Computed values

## full-Heusler Co2MnSi
PBE+D3 results
energy of formation: -0.5 eV per atom
experimental value: formation enthalpy -169 kJ/mol, or -0.439 eV per atom (at 298 K, by direct synthesis calorimetry)

## WPt3In2 (P4/mmm)
AM05 results
energy of formation: -0.3 eV per atom

## ZrTaMn2Ir2Al2 (P-4m2)
r2SCAN results
energy of formation: -0.6 eV per atom

## CsCuCrTeSe2 (P21/m)
r²SCAN+rVV10 results
energy of formation: -0.8 eV per atom